DFT (r2SCAN) predicts that AcMnO2S [Cmcm] has a calculated band gap of 2.11 eV.
hybrid DFT (HSE06) gives Mg2CdZn2Se5 [R3m] an energy of formation of -1.05 eV/atom.
Boltzmann equation in the hybrid HSE06 predicts that CuAu-ordered GaAs0.5P0.5 has a share of the lattice thermal conductivity that is tunnelling between modes at 300 K by the Boltzmann equation in HSE06 of 0.00 %, a ratio of the best direction's lattice thermal conductivity to the worst's at 300 K by the Boltzmann equation in HSE06 of 1.18, a lattice thermal conductivity in its worst direction at 300 K by the Boltzmann equation in HSE06 of 41.25 W/(m K), a mean width of the phonons, as a share of their frequency, at 300 K by the Boltzmann equation in HSE06 of 0.50 % and a mean lattice thermal conductivity in HSE06 at 300 K of 46.1 W/(m K). Experimentally, GaAs0.5P0.5 (alloy, F-43m) has a thermal conductivity of 0.14 W/(cm K) (polycrystal, 273 K, Te-, Se- or Si-doped, n = 2-4e18 cm-3).
DFT (r2SCAN) gives 6H-BaFeO3(10-11) [P63/mmc] (Fe-terminated, with BaO beneath) a work function of 3.48 eV.
DFT (r2SCAN) predicts that RbLiSi2O5 [P21] has a field gradient Vzz (Rb) of 4.68 ×10²¹ V/m², a field gradient's asymmetry (Rb) of 0.89, a quadrupole coupling size (Rb) of 15.1 MHz, a highest NQR line (Rb) of 8.50 MHz, a field gradient Vzz (Li) of 0.21 ×10²¹ V/m² and a field gradient's asymmetry (Li) of 0.55.
r²SCAN+rVV10 gives Bi2AuF12 [P-1] a gap slope with pressure of -58.8 meV/GPa, a calculated gap slope with log volume of 1.09 eV, a calculated least direct gap slope with log volume of 0.89 eV, a log moment slope with log volume of -0.20 and a hydrostatic bulk modulus of 18.6 GPa.
Boltzmann equation in PET-OMat, on a structure that the potential relaxed and DFT didn't predicts that Mg4VO5 [R-3m] (temperature: 300) has a share of the heat-carrying phonons' scattering that is by four-phonon collisions at 300 K by the Boltzmann equation in a learned potential of 11.0 %, a free path beyond which half of the heat is carried at 300 K by the Boltzmann equation in a learned potential of 14.3 nm, a lattice thermal conductivity along a at 300 K by the Boltzmann equation in a learned potential of 20.42 W/(m K), a lattice thermal conductivity along b at 300 K by the Boltzmann equation in a learned potential of 20.42 W/(m K) and a lattice thermal conductivity along c at 300 K by the Boltzmann equation in a learned potential of 14.21 W/(m K).
r²SCAN+rVV10 with HSE06 band edges gives a F substitutional on Te in ordered MgTe0.5Se0.5 [I-42d] a transition level above valence band (+1/0) of 2.46 eV, a transition level below conduction band (+1/0) of 0.81 eV, a transition level above valence band (0/-1) of 2.62 eV and a transition level below conduction band (0/-1) of 0.65 eV.
DFT (r2SCAN) predicts that Ba7Ag(BO3)6 [P-1] has a rms displacement at 298 K (B, a) of 0.096 Å, a rms displacement at 298 K (B, b) of 0.098 Å, a rms displacement at 298 K (B, c) of 0.108 Å, a rms displacement at 298 K (O, a) of 0.116 Å, a rms displacement at 298 K (O, b) of 0.118 Å and a rms displacement at 298 K (O, c) of 0.131 Å.
DFT (r2SCAN) predicts that HfIrSn(30-32) [P-62m] has a work function of 4.25 eV.
r²SCAN+rVV10 gives BaSrZnAl [R3m] a net moment of 0.20 μB/atom.
r²SCAN+rVV10 predicts that NbRhTe5 [Cmcm] has a barrier to sliding of 3.54 meV/Å² and a barrier to sliding, at the harder gap if there are two of 3.54 meV/Å².
rVV10 predicts that a Ga substitutional on Sn in HfZr2SnSe8 [P-3m1] (1 in every 4 substituted) (remark: doubtful: the moment doesn't fit the electron count, so bands are partly filled on this k-mesh) has a net spin moment of the cell of 0.778 μB and a largest spin moment on one atom of 0.084 μB.
r²SCAN+U gives V2WO6 [P42/mnm] a Neel temperature of 143 K, a mean field temperature of 233 K, a Curie Weiss temperature of 46 K, a magnon bandwidth of 87 meV, a fastest magnon speed of 13 km/s and a slowest magnon speed of 9.8 km/s. Measurements on it find a Néel temperature of 117 K (trirutile).
r²SCAN+D3(BJ)-ATM predicts that Y6Ge3Se2S [C2/m] has a volume of 24.3 Å³/atom.
r²SCAN+rVV10 predicts that Ba2NiCu [R3m] has a field gradient Vzz (Ni) of 4.21 ×10²¹ V/m², a field gradient's asymmetry (Ni) of 0.00, a quadrupole coupling size (Ni) of 16.5 MHz, a highest NQR line (Ni) of 8.25 MHz, a field gradient Vzz (Cu) of 5.86 ×10²¹ V/m² and a field gradient's asymmetry (Cu) of 0.00.
DFT (r2SCAN) gives Nb in place of Ni at the interface of NiSi(010) on Si(001) (1.69×10¹⁴ per cm²) (remark: a lone dopant may differ; an idealized interface; this method failed its lab check) an energy relative to the main interface site (as an interstitial, in the interior of Si) of 2.57 eV, an energy relative to the main interface site (in place of Ni, in the second atomic layer of NiSi) of 0.00 eV, an energy relative to the main interface site (in place of Ni, in the third atomic layer of NiSi) of 0.84 eV, an energy relative to the main interface site (in place of Si, in the interior of NiSi) of 1.12 eV and an energy relative to the main interface site (in place of Ni, in the interior of NiSi) of 1.03 eV.
r²SCAN+SOC gives InCr2F6 [C2] a magnetic anisotropy constant of 0.48 MJ/m³ and a magnetic anisotropy energy of 0.22 meV per magnetic atom.
r²SCAN+U+rVV10 gives Cs3Ag2MnBr9 [P-3m1] a mean Bader basin volume (Cs) of 36.7 Å³, a mean Bader basin volume (Ag) of 17.3 Å³, a mean Bader basin volume (Mn) of 11.5 Å³ and a mean Bader basin volume (Br) of 34.2 Å³.
r²SCAN+rVV10 predicts that Mg3SeS2 [P-3m1] has a net moment of 0.00 μB/atom.
r²SCAN with HSE06 band edges gives Nb3Sb on 6H-SiC(0001) (remark: this method failed its lab check) an electron barrier of 0.76 eV and a hole barrier of 2.15 eV.
r²SCAN+rVV10 gives xenotime holmium phosphate an isotropic shear modulus of 71.4 GPa, an isotropic Young's modulus of 187 GPa, an isotropic Poisson's ratio of 0.312, an elastic constant C11 of 316 GPa, an elastic constant C12 of 34.7 GPa and an elastic constant C13 of 107 GPa. When it is measured, the Young's modulus is 170 GPa (polycrystal, 98% dense) and the Poisson's ratio is 0.299 (polycrystal, 98% dense).
r²SCAN+rVV10 predicts that C2/c SnNb2O6(100) on Fm-3m Ba2MgWO6(111) has a work of separation of 1.10 J/m², a shortest distance across of 1.96 Å and an interface dipole of 2.04 eV.
hybrid DFT (HSE06) gives a neutral In vacancy (next to 6 As) in In3As2Sb [P-3m1] (24-atom host supercell) a density of states within about 0.4 eV of the Fermi level of 0.408 states/eV per atom.